First-principles data

Compound  Symmetry  System  experiment  Functional  Remark  Result
Ta3Ir4Al  P4/mmm  -  -  r2SCAN  -  incompressibility 286 GPa
bulk 2H-WSe2  -  Si_i migration, q = +2  -  HSE06  -  2D migration barrier in the (0 0 1) plane 1.13 eV
Zr3Mo2  R-3m  -  -  PBEsol  -  ρ(300 K) 46.9 μΩ·cm
BaSi2  P6/mmm  -  -  r2SCAN  -  CIE L* 67; colour parameter a* 21; colour coordinate b* 8; CIE 1976 a,b chroma 23
Ba2MgGa4Sn3  P-4m2  -  -  r2SCAN  -  interband contribution to ε2 at 3 eV 17; interband contribution to ε2 at 5 eV 4.9
Mg2CrV3S8  R-3m  -  -  r2SCAN  -  Cr atomic magnetic moment μ(Cr) 2.82 μB; V atomic magnetic moment μ(V) 1.76 μB
InPSe2S2  P1  (110) surface  -  r2SCAN+rVV10  from the mean of two unlike faces  surface ionisation potential from a semi-local functional 6.79 eV; surface χ (semilocal DFT) 4.59 eV
BeAs2  C2/c  interstitial H, in the growth that favours it most  -  r2SCAN with HSE06 band edges  further charges may be stable  defect formation energy ΔHD,q (q = +1, EF = EV) 1.63 eV; defect formation energy ΔHD,q (q = 0, EF = EV) 2.33 eV; defect formation energy ΔHD,q (q = -1, EF = EV) 2.96 eV
K2Fe2Cl7  C2/m  -  -  HSE06  -  largest sphere-integrated Fe moment magnitude 3.74 μB; largest sphere-integrated Cl moment magnitude 0.15 μB
AgCd2AlS4  I-42m  missing sulfur atom (VS)  -  DD-RSH-CAM  -  (0/+2) transition level above the valence band 1.66 eV; (0/+2) transition level below the conduction band 1.47 eV; (-1/0) acceptor level above the valence band 3.10 eV; (-1/0) acceptor level below the conduction band 0.03 eV
TiVC  I-42d  -  -  r2SCAN  -  V quadrupolar coupling magnitude 10.5 MHz; highest ν_NQR(V) 2.10 MHz; main component Vzz of the EFG tensor at C 0.36 ×10²¹ V/m²; carbon electric field gradient (EFG) asymmetry parameter 0.35
Cu3ScTe4  P-43m  -  -  r2SCAN+rVV10  -  Cu 3d projected DOS at the Fermi level (states/eV per Cu atom) 0.53; Sc 3d projected DOS at the Fermi level (states/eV per Sc atom) 0.75; Te 5s projected DOS at the Fermi level (states/eV per Te atom) 0.011; Te 5p projected DOS at the Fermi level (states/eV per Te atom) 1.11
Ca2ScTaO6  P21/c  electrons as charge carriers  -  r2SCAN+SOC  -  thermopower at 600 K for a doping level of 1e+18 cm⁻³ -660 uV/K; thermopower at 600 K for a doping level of 1e+19 cm⁻³ -464 uV/K; thermopower at 600 K for a doping level of 1e+20 cm⁻³ -282 uV/K; thermopower at 600 K for a doping level of 1e+21 cm⁻³ -142 uV/K
Zr2PdSi2  Immm  under an applied pressure of 3 GPa  -  PBEsol  -  density of states within about 0.2 eV of the Fermi energy 0.614 states/eV per atom
α-NiMoO4  C2/m  -  ordered moment 1.45 μB (for Ni, 1.5 K, neutron powder diffraction)  HISS  -  reciprocal of the direction-averaged inverse hole effective mass 1.569 m0; maximum site-projected spin moment 1.770 μB
Sr6ZrO8  Fm-3m  copper in an interstitial position (Cu_i)  -  the study of a defect (r2SCAN, against HSE06's band edges)  -  formation energy of the defect with the Fermi level at mid-gap, under growth conditions that favour it 1.49 eV; E_f(Cu_i) at EF = E_VBM + Eg/2 with μ_Cu at its elemental value 1.49 eV
tetragonal SrCrO3  P4/mmm  -  -  r2SCAN+U  -  hyperbolic bandwidth 0.72 eV; average imaginary part of the interband relative permittivity (800–2500 nm) 1.5
Ca6Pt5Au  Immm  -  -  r2SCAN  -  unscreened plasma energy of the conduction electrons 4.41 eV; minimum principal-axis bare plasma energy ħω_p,min 4.34 eV; lowest plasmon frequency 10.42 eV; −ε1/ε2 at 633 nm 1.1; αs (opaque sample) 34 %; T_vis of a 10 nm film 33 %
K2NaYI6  R3  -  -  PBEsol  -  V/N 42.1 Å3/atom
C6H10CdCl4N2  P21/c  -  -  r2SCAN+rVV10  -  mean net atomic charge of N from Bader analysis -1.18 e; mean net atomic charge of H from Bader analysis 0.34 e; mean net atomic charge of Cd from Bader analysis 1.22 e; mean net atomic charge of C from Bader analysis 0.10 e; mean net atomic charge of Cl from Bader analysis -0.70 e
CaAu(SeO3)2  C2/c  -  -  r2SCAN  -  band gap pressure coefficient 2.9 meV/GPa; computed V(dE_g/dV) -0.13 eV; computed direct-gap volume deformation potential aV -0.20 eV; logarithmic volume derivative of the magnetic moment -0.06; inverse volume compressibility 47.0 GPa
VPdSb  F-43m  under an applied pressure of 2.5 GPa  -  LDA  -  V/N 18.2 Å3/atom
ScBO3  R-3c  -  -  a learned potential, Reuss's bound at 300 K, on a structure that the potential relaxed and DFT didn't  -  Reuss bulk modulus at 300 K from a machine-learning interatomic potential 170.9 GPa
BeCdSi2P4  I-4  indium incorporated on the cadmium sublattice (InCd), growth conditions most conducive to defect formation  -  r2SCAN with HSE06 band edges  -  E_form (EF at midgap) -0.16 eV